NaAlSi3O8 (P-1): theory against experiment

Thermal expansion at 300 K: calculated: a learned potential, quasi-harmonic to first order, on a structure that the potential relaxed and DFT didn't 7.96 10⁻⁶/K | measured: 9.63 10⁻⁶/K (295 K); 4.6 10⁻⁶/K (albite)
Heat capacity at 300 K: calculated: a learned potential, quasi-harmonic to first order, at constant pressure, without any electrons' part, on a structure that the potential relaxed and DFT didn't 204.1 J/(K mol NaAlSi3O8) | measured: 205.1 J/(mol K) (heat capacity, low albite, 298 K)